BaAgF6 in R-3m, no. 166
functional: SOGGA
cell volume per atom: 14.4 A^3/atom

Ca2Lu3ScO8 in Cm, no. 8
functional: r2SCANh
cell volume per atom: 12.9 A^3/atom

CrPd6Ru2 in Immm, no. 71
functional: DFT (PBEsol)
remark: doubtful
cell volume per atom: 14.0 A^3/atom

Rb3NbO4 in Imm2
functional: MACE-MPA-0 (machine-learned potential)
cell volume per atom: 25.1 A^3/atom

B1 MgS
functional: r2SCAN+rVV10
cell volume per atom: 17.5 A^3/atom
experiment: volume 17.61 Å³/atom (diffraction)

LiNb5O8 in P21/c, no. 14
functional: DFT (r2SCAN)
cell volume per atom: 13.4 A^3/atom

Sc3AsO7 in C2221, no. 20
functional: DFT (r2SCAN)
cell volume per atom: 10.6 A^3/atom

Sr2PaVS6 in P21/c, no. 14
functional: DFT (r2SCAN)
cell volume per atom: 23.6 A^3/atom